As measured, Cs2AgAuCl6 (K7_6, I4/mmm, 20 atoms per cell) is found to have a cell volume of 602 Å³.
As measured, Nd(MnSi)2 (I4/mmm, Z = 2, powder X-ray diffraction) is found to have a cell volume of 170 Å³.
CsNaS (P4/nmm, Z = 2, diffraction) was studied experimentally, and its cell volume equals 183 Å³.
C8H6CrO4 (P-1, Z = 2, 137 K, diffraction) was studied experimentally, and its cell volume equals 443 Å³.